Calculated properties

We ran r2SCAN+rVV10 on I2 In1 Rb1 (R-3m) and found that its computed E_g is 2.79 eV. When LaRh2B2 (I4/mmm) is calculated with DFT-r2SCAN, the G-modulus is 78.9 GPa, the modulus of elasticity is 198 GPa, the Poisson's ratio is 0.25, the D_calc is 7.93 g/cm3, the bulk modulus B is 125 GPa and the elastic anisotropy index Aᵁ is 1.0. When Mg1 O6 Pb1 Te1 (P-31c) is calculated with DFT-r2SCAN, the ab-plane hole mass is 7.6 m0 and the m_h* (∥ c) is 3.9 m0. When Cu1 Ga3 Ge2 La3 (P-62m) is calculated with DFT-r2SCAN, the average interband dielectric loss factor ε″ over the 800–2500 nm band is 35. When F8 Mn1 Na2 Ti1 (Cmmm) is calculated with r2SCAN+U, the density of states effective mass for electrons is 17 m0, the N_C (300 K) is 1.8e+21 per cm³, the ΔE to next CB (same spin) is 0.15 eV, the exchange splitting between the conduction band minima of the two spin channels is 0.10 eV, the hole eff. mass is 2.8 m0 and the hole density-of-states effective mass is 4.8 m0. We ran r2SCAN+rVV10 on Eu1 Ge1 K1 S4 (P2_1) and found that its real part ε_1 of the complex permittivity for 633 nm light is 4.3 and its Im(ε) at 633 nm is 0.78. We ran DFT-r2SCAN on Ca1 Pt1 Sr1 Zn1 (F-43m) and found that its room-temperature resistivity is 20.0 micro-ohm cm. When amorphous Si73Y27 oxynitride with 12% N is calculated with a learned potential, the mass density ρ_m is 3.154 g/cm3, the number density n is 72.553 atoms/nm³ and the average cation CN is 4.636. We ran mTASK on Ge on the N site (Ge_N) (4-fold site) in H3 I3 N2 (P2_1/m) (1-in-8 replacement) and found that its total magnetic moment per cell is 1.002 μ_B and its max. atomic spin moment m_s is 0.324 μ_B. When Co3 Ge3 H2 Zr3 (P-62m) is calculated with DFT-r2SCAN, the ħω_p is 1.19 eV, the rms electron group velocity at E_F is 1.23 ×10⁵ m/s, the ρ_0 × λ is 46.1 ×10⁻¹⁶ Ω m², the minimum plasma energy ħω_p is 1.04 eV, the largest principal plasma frequency is 1.44 eV and the resistivity scaling figure of merit ρλ for the best axis is 36.5 ×10⁻¹⁶ Ω m². When a Ge vacancy (V_Ge) in Ge1 Mg2 N4 Si1 (Pmn2_1) is calculated with r2SCAN with HSE06 band edges, the PL FWHM (300 K, hole capture, initial charge -2) is 0.49 eV. We ran PET-OMat-S (machine-learned potential) on Cd1 Na1 Sb1 (P4/nmm) and found that its elastic stiffness coefficient c44 is 9.16 GPa, its Hill-averaged Poisson ratio is 0.341, its v_L (polycrystal) is 2.701 km s⁻¹, its v_t (polycrystal) is 1.327 km s⁻¹ and its Θ_D (elastic) is 145.4 K. In experiments on Cd1 Na1 Sb1 (Pnma), the longitudinal speed of sound is 2.84 km/s (at room temperature, by ultrasonic echoes) and the transverse speed of sound is 1.564 km/s (ceramic, measured speed of sound). When a Se vacancy (V_Se) in Sb2 Se2 Te1 (R3m) (Wyck. 3a, frac. coords. 0 0 0.83, most defect-favoring growth limit) is calculated with r2SCAN+rVV10 with HSE06 band edges (remark: further charges may be stable), the defect formation energy at the valence band maximum (q = +2) is 0.27 eV and the defect formation energy at the valence band maximum (q = 0) is 1.23 eV. When ZrSi2 (010) (Cmcm)/Sr2In2O5 (100) (Ima2) is calculated with r2SCAN+rVV10, the minimum distance across the interface d_min is 1.84 Å. When Ag1 Li1 Mg1 S4 Si1 (Pc) is calculated with r2SCANh, the formation energy per atom is -1.10 eV atom⁻¹. When Lu2 Se3 (P-3m1) is calculated with DFT-r2SCAN, the lowest optical phonon frequency at Γ (imaginary shown as negative) is 42.08 1/cm, the relative permittivity ε_r (electronic contribution, averaged over directions) is 5.959, the static refractive index n(0) averaged over directions is 2.441 and the signed birefringence (n_ε − n_ω) is -0.470. When Ti on Hf's site next to interstitial N in monoclinic HfO2 (P21/c) is calculated with DFT-HSE06 (remark: Ti_Hf–N_i(-3) can rearrange into a lower defect; Ti_Hf–N_i can rearrange into a lower defect), the metastable (2-/3-) level relative to the valence band maximum is 3.09 eV and the metastable (2-/3-) level's depth below the conduction band minimum is 2.60 eV. When Ba8 Cd3 Cu3 Zn2 (P1) is calculated with DFT-r2SCAN, the average DOS within approximately ±0.4 eV of the Fermi level is 0.900 states/eV per atom. When ZrPt5 (Cmmm) is calculated with SevenNet-0 (machine-learned potential), the shear modulus (VRH average) is 34.22 GPa, the VRH-averaged elastic modulus E is 97.22 GPa, the Hill-averaged Poisson ratio is 0.420, the v_L (polycrystal) is 3.726 km s⁻¹, the v_t (polycrystal) is 1.380 km s⁻¹ and the Θ_D (elastic) is 183.5 K. We ran DFT-r2SCAN on O6 Pu2 Th1 (P-3m1) and found that its ab-plane hole mass is 4.7 m0 and its m_h* (∥ c) is 31 m0. When MgF2 (110) (P4_2/mnm)/HfO2 (100) (P4_2/nmc) is calculated with r2SCAN+rVV10, the work of separation W_sep is 0.88 J/m², the minimum distance across the interface d_min is 2.06 Å and the potential step due to the interface dipole is 1.52 eV. We ran DFT-HSE06 on Cs2Re2S5 (R-3c) and found that its computed E_g is 1.79 eV. We ran r2SCAN+rVV10, against HSE06's band edges on P on the S site (P_S) in K1 Na1 S3 (Cmc2_1) and found that its trap depth of the deepest defect level, relative to the nearest band edge is 0.49 eV, its E_C − E_D is 1.85 eV and its depth of the impurity acceptor level above the top of the valence band is 1.98 eV. When Pnma YAlO3(100) on Fd-3m C(110), fit 2 is calculated with r2SCAN+rVV10, the minimum distance across the interface d_min is 1.41 Å. We ran derived from AMSET without the carriers' screening of phonons (r2SCAN's bands fitted to HSE06's, with spin-orbit coupling), and from the phonons' Boltzmann equation (r2SCAN) on Ga1 O2 Tl1 (Ima2) and found that its n-type zT_max at 900 K with κ_lat extrapolated from 300 K is 0.6798. When Sb4 Te3 (R-3m) (ε_biax = -2.25% in the (0001) plane) is calculated with r2SCAN+D3(BJ), the volume per atom is 31.6 A^3/atom. In the lab, unstrained Sb4 Te3 (R-3m) shows a volume of 31.50 Å³/atom (293 K, diffraction). When Au5 Pd1 (R32) is calculated with SevenNet-l3i5 (machine-learned potential), the lowest optical phonon frequency at Γ (imaginary shown as negative) is 38.58 1/cm. We ran r2SCAN+U on Co2 O6 Ra1 Sr1 (Amm2) and found that its net magnetization is 0.00 μB per atom. When HfNb2Be9 (R-3m) is calculated with DFT-r2SCAN, the Hf-site V_zz is -8.93 ×10²¹ V/m², the quadrupole asymmetry parameter for hafnium is 0.00, the abs(C_Q) for Hf is 727 MHz, the highest pure quadrupole resonance frequency of hafnium is 156 MHz, the Nb-site V_zz is 4.29 ×10²¹ V/m² and the quadrupole asymmetry parameter for niobium is 0.00. We ran DFT-r2SCAN on Fr2 Rb6 Se1 Te3 (Fmm2) and found that its lowest optical phonon frequency at Γ (imaginary shown as negative) is 30.39 1/cm, its relative permittivity ε_r (electronic contribution, averaged over directions) is 3.294 and its static refractive index n(0) averaged over directions is 1.815. We ran r2SCAN + spin-orbit coupling on B3 Ca1 Ga1 O7 (Cmme) and found that its r²SCAN energy gap with spin-orbit interaction is 5.45 eV. We ran r2SCAN+rVV10 on C12H12CdN12 (P-1) and found that its B/G ratio is 2.66, its longitudinal sound velocity v_L is 3.78 km s⁻¹, its transverse sound velocity is 1.89 km s⁻¹, its Debye sound velocity v_D is 2.12 km s⁻¹, its Debye characteristic temperature is 285 K and its theoretical minimum κ_L is 0.86 W/m-K.